## barium titanium fluoride (BaTi<sub>2</sub>F<sub>10</sub>) (C2/c), point defect Ho<sub>Ba</sub>, in the growth limit that most favours this defect
r2SCAN with HSE06 band edges results
remark: further charges may be stable
formation energy with Fermi level at valence band top (charge +1): -3.44 eV
formation energy with Fermi level at valence band top (charge 0): 1.03 eV

## Sc<sub>8</sub>Ge<sub>3</sub>PTe<sub>4</sub> (R-3m)
DFT (r2SCAN) results
nearest neighbours (Sc–P): 2.70 Å
nearest neighbours (Sc–Ge): 2.71 Å
nearest neighbours (Sc–Te): 2.97 Å

## AuTaBr6 (R-3), at 4 GPa
RS-DDH results
calculated smallest direct gap: 1.450 eV

## In<sub>2</sub>O<sub>3</sub> (indium(III) oxide) (Pnma)
r2SCAN+SOC results
remark: The undoped crystal's own electrons and holes change the coefficient by 10 μV/K or more up to 10¹⁸ per cm³ at 600 K and up to 10¹⁹ at 900 K, and the second set's often at heavier doping and lower temperature too. Those values, of which some even have their sign reversed, hang on the gap, and on giving electrons and holes the same relaxation time. r2SCAN usually makes a gap too narrow. HSE06 gives these bands a gap of 1.68 eV
undoped Seebeck coefficient (600 K): -661 μV/K
undoped Seebeck coefficient (900 K): -428 μV/K

## film of orthorhombic SrSn(111) on tetragonal KN<sub>3</sub>(100), coincidence cell 2
r2SCAN+rVV10 results
remark: this method failed a lab check: work of separation
work of separation: 0.483 J/m²

## Sr-Pd-Pt compound Sr<sub>2</sub>PdPt<sub>3</sub> (R-3m)
DFT (r2SCAN) results
shear modulus: 49.1 GPa
Young's modulus: 130 GPa
Poisson ratio: 0.32
density: 12 g/cm³
hydrostatic bulk modulus: 120 GPa
universal anisotropy index: 0.18

## Ti-Ta-Sn compound Ti<sub>3</sub>TaSn<sub>2</sub> (Cmmm)
DFT (r2SCAN) results
electrons per atom (filled shells, Ti 3d): 3.0
band centre from the Fermi level (filled shells, Ti 3d): -1.54 eV
electrons per atom (filled shells, Ta 5d): 4.2
band centre from the Fermi level (filled shells, Ta 5d): -1.59 eV
electrons per atom (filled shells, Sn 5s): 1.3
band centre from the Fermi level (filled shells, Sn 5s): -8.32 eV

## B20 iron monosilicide, -3% (110) biaxial strain
DFT (PBEsol) results
volume: 10 Å³ per atom

## RbK2CeI6 (R3)
r2SCAN+U results
energy above hull: 29 meV/atom
density: 3.45 g/cm³

## C16H11BrO (P21/c), at 3 GPa
r2SCAN+D3(BJ) results
remark: doubtful: the cell isn't fully relaxed
volume: 9 Å³ per atom
measured: C16H11BrO (P21/c) at ambient pressure: volume 10.64 Å³/atom (153 K, diffraction)

## δ-TaNO, -1.5% (001) biaxial strain
DFT (r2SCAN) results
lattice constant a: 3.855 Å
lattice constant c: 10.53 Å
density: 8.954 g/cm³
mean distance to the nearest neighbour: 1.952 Å
shortest distance from O to its first shell of neighbours: 1.947 Å
longest distance from O to its first shell of neighbours: 1.947 Å

## Ca-Pt-Cu compound Ca<sub>3</sub>Pt<sub>3</sub>Cu (Cmcm)
DFT (r2SCAN) results
states at the Fermi level per eV per atom of its element (Ca 3d): 0.24
states at the Fermi level per eV per atom of its element (Pt 5d): 0.22
states at the Fermi level per eV per atom of its element (Cu 3d): 0.13

## Sc-Rh-Pd compound ScRhPd<sub>2</sub> (P4/mmm)
DFT (r2SCAN) results
field gradient Vzz (Pd): -6.36 ×10²¹ V/m²
field gradient's asymmetry (Pd): 0.48
quadrupole coupling size (Pd): 102 MHz
highest NQR line (Pd): 29.2 MHz

## cesium tantalum iodide (Cs<sub>2</sub>TaI<sub>6</sub>) (Fm-3m)
DFT (r2SCAN) results
volume: 44 Å³ per atom

## ScCl (scandium monochloride) (R-3m)
r2SCAN+rVV10 results
unscreened plasma energy of free electrons: 1.30 eV
least unscreened plasma energy over polarisations: 0.64 eV
lowest plasmon: 0.53 eV
width of clear window above plasmon: 0.32 eV
sunlight absorbed by an opaque piece: 70 %
daylight through a 10 nm film: 47 %

## Heusler Pd<sub>2</sub>MnSb (Fm-3m)
r2SCAN+SOC results
orbital moments (spins along a, Pd): 0.005 μB
orbital moments (spins along a, Mn): 0.008 μB

## zincblende boron nitride, point defect S<sub>N</sub>
r2SCAN with HSE06 band edges results
remark: further charges may be stable
transition level above valence band (+1/0): 5.69 eV
transition level below conduction band (+1/0): 0.11 eV
measured: BN (cubic, F-43m): defect level below the conduction band 0.32 eV (single crystal, for S, donor, activation energy)

## SrMoAsO<sub>6</sub> (P312)
r2SCAN+U results
calculated band gap: 1.7 eV

## Ti-Tc-Cu compound Ti<sub>5</sub>Tc<sub>4</sub>Cu (P4/mmm)
DFT (r2SCAN) results
states at the Fermi level per eV per atom of its element (Ti 3d): 0.68
states at the Fermi level per eV per atom of its element (Tc 4d): 0.79
states at the Fermi level per eV per atom of its element (Cu 3d): 0.19

## In2TeSe2 (I41md), F on Te's site, in the growth that favours it most
r2SCAN+rVV10 with HSE06 band edges results
formation energy with Fermi level in mid gap: 1.53 eV

## Ta-Cu compound TaCu<sub>5</sub> (P4/mmm)
OFR2 results
reflectance at 589 nm: 71.52 %
refractive index at 589 nm: 1.580
extinction coefficient at 589 nm: 3.941
refractive index at 193 nm: 1.401
extinction coefficient at 193 nm: 2.156

## Tl<sub>3</sub>SbS<sub>3</sub> (R3m), point defect F<sub>S</sub>
hybrid DFT (HSE06) results
transition level above valence band (+1/-1): 1.62 eV
transition level below conduction band (+1/-1): 0.32 eV

## Sr3SiO5 (I4/mcm), electrons
r2SCAN+SOC results
Seebeck coefficient at 600 K (doping 1e+18 per cm³): -592 μV/K
Seebeck coefficient at 600 K (doping 1e+19 per cm³): -398 μV/K
Seebeck coefficient at 600 K (doping 1e+20 per cm³): -232 μV/K
Seebeck coefficient at 600 K (doping 1e+21 per cm³): -109 μV/K

## Co-Ru-Ir compound Co<sub>2</sub>Ru<sub>2</sub>Ir<sub>5</sub> (P-1)
DFT (r2SCAN) results
resistivity times mean free path along worst axis: 14.3 ×10⁻¹⁶ Ω m²